Simulation summary

## cubic Ba2AsCl (#227)
r²SCAN+rVV10 results
volume: 36.1 Å³ per atom

## tetragonal K6Zn2O5 (#136)
r²SCAN results
enthalpy of formation: -1.42 eV per atom

## berndtite (tin disulfide) (#164), ε_biax = +1% in the (0001) plane
PET-OMat-S+D3(BJ) (machine-learned potential) results
remark: without LO-TO splitting
top zone-centre optical mode: 329 cm-1
experiment: unstrained SnS2 (P-3m1): highest zone-centre phonon = 339 cm⁻¹ (single crystal, room-temperature far-infrared reflectivity)

## tetragonal Mg4As2N (#139)
r²SCAN results
ρ: 3.68 g/cm³
E_hull (compound itself excluded from the hull): 110 meV atom⁻¹
atomization energy per atom: 3.20 eV per atom
density of states at the Fermi energy: 0.51 per eV per atom

## monoclinic aluminum sulfide (#9)
HSE06 results
calculated band gap Eg: 3.99 eV
experiment: Al2S3 (wurtzite): band gap = 4.1 eV (298 K)

## monoclinic lead thiocyanate (#12)
r²SCAN+rVV10 results
net spin moment: 0.00 μB/atom

## rhombohedral NaSbN2 (#166)
SCAN results
volume: 12.4 Å³ per atom

## BaPt (Cmcm), (010) surface
PBE results
surface energy σ: 0.33 J m⁻²

## hexagonal NaCaBi (#194)
r²SCAN+rVV10 results
net spin moment: 0.00 μB/atom

## Al3NP2 (P3m1)
HSE06 results
calculated band gap Eg: 0.93 eV

## tetragonal titanium diantimonide (#140), (211) facet
PBE results
surface energy σ: 0.90 J m⁻²

## trigonal SrCa2Bi2 (#164)
r²SCAN results
ρ: 5.09 g/cm³
E_hull (compound itself excluded from the hull): -22 meV atom⁻¹
atomization energy per atom: 3.20 eV per atom

## tetragonal WRuN (#129)
PBEsol results
lowest optical-branch frequency at the BZ center (negative for an imaginary mode): 82.54 cm-1

## orthorhombic Ru3Al2B2 (#65), spin-unpolarized
r²SCAN results
enthalpy of formation: -0.21 eV per atom

## WSe2 doped to 10^20.7 cm⁻³ with niobium and grown at 1100 °C in 10^0 bar of hydrogen with the anion chemical potential a fraction 0.6 of the way from the anion-poor to the anion-rich limit
HSE06 defect energies in mass action results
log₁₀(p/cm⁻³): 20.69
log10 dopant solubility [cm^-3]: 21.05
thermodynamic supersaturation: -0.232 eV

## monoclinic CrTiO3F (#9)
PBE results
atomization energy per atom: 5.98 eV per atom

## tetragonal AlCu (#123)
r²SCAN results
ρ: 5.789 g/cm³
nearest-neighbor distance averaged over all atoms: 2.573 angstrom
unit cell dimension a: 2.848 angstrom
lattice parameter c: 3.202 angstrom
average of the 12 shortest interatomic distances from the Al site: 2.664 angstrom
experiment: AlCu (body-centered orthorhombic): density = 5.13 g/cm³

## orthorhombic CsYCdSe3 (#63)
r²SCAN+rVV10 results
low-frequency dielectric constant: 11.0

## ilmenite-type NiMnO3
r²SCAN+U results
ρ: 5.67 g/cm³
E_hull (compound itself excluded from the hull): -45 meV atom⁻¹

## tetragonal plutonium monoboride (#139)
PBE results
enthalpy of formation: 0.46 eV per atom

## LiCdBO3 (P-6)
G₀W₀@r²SCAN results
minimum direct gap from r²SCAN-based G₀W₀: 5.11 eV
difference between the direct and fundamental band gaps (G0W0 from r2SCAN): 0.36 eV

## trigonal Al2BP3 (#156)
GW (G₀W₀@PBE) results
calculated minimum direct energy gap: 2.098 eV

## rhombohedral Ti3TaC2N2 (#166)
r²SCAN+rVV10 results
net spin moment: 0.00 μB/atom

## monoclinic Cs2RaSrI6 (#14)
r²SCAN+rVV10 results
net spin moment: 0.00 μB/atom

## hexagonal Ta2RuN3 (#189)
PBEsol results
ρ: 12.86 g/cm³
nearest-neighbor distance averaged over all atoms: 2.052 angstrom
unit cell dimension a: 5.119 angstrom
lattice parameter c: 2.874 angstrom
average of the 3 shortest interatomic distances from the Ru site: 2.012 angstrom

## Cs2Co2O5 (R-3m)
r²SCAN+rVV10 results
maximum atomic magnetic moment μ_max: 2.63 μB
volume magnetization μ0M: 0.00 T
energetic preference for ferromagnetism over the lowest-lying alternative ordering: -557 meV per magnetic atom

## blue gold (AuIn2)
PBEsol results
density of states N(E) averaged over approximately EF ± 0.2 eV: 0.342 states/eV per atom
mean magnitude of the group velocity on the Fermi surface: 11.59 10⁵ m/s
free-carrier plasma energy averaged over all directions: 7.357 eV
direction-averaged resistivity scaling figure of merit (ρ0λ): 11.28 10⁻¹⁶ Ω m²

## cubic Y3InN (#221)
PBE results
ρ: 5.86 g/cm³
atomization energy per atom: 5.06 eV per atom
density of states at the Fermi energy: 0.41 per eV per atom

## orthorhombic Ge2SeS (#26)
HSEsol results
net spin moment: 0.00 μB/atom

## TaGeSi (P3212)
r²SCAN results
ρ: 10.25 g/cm³
E_hull (compound itself excluded from the hull): 84 meV atom⁻¹
atomization energy per atom: 5.80 eV per atom
density of states at the Fermi energy: 0.39 per eV per atom

## hexagonal bismuth chloride (#176)
r²SCAN results
electron density-of-states effective mass: 1.69 m₀
r2SCAN electron effective mass mn* (minimum over directions): 0.50 m₀
electron effective mass in the heaviest direction: 1.15 m₀
interband spacing to the next-higher band at the electron band edge: 0.56 eV
density of states effective mass of holes mdh: 7.84 m₀
hole effective mass in the lightest direction: 1.01 m₀

## hexagonal CaNi3Zn2 (#189)
r²SCAN results
ρ: 6.56 g/cm³
E_hull (compound itself excluded from the hull): -17 meV atom⁻¹
atomization energy per atom: 3.42 eV per atom
density of states at the Fermi energy: 0.45 per eV per atom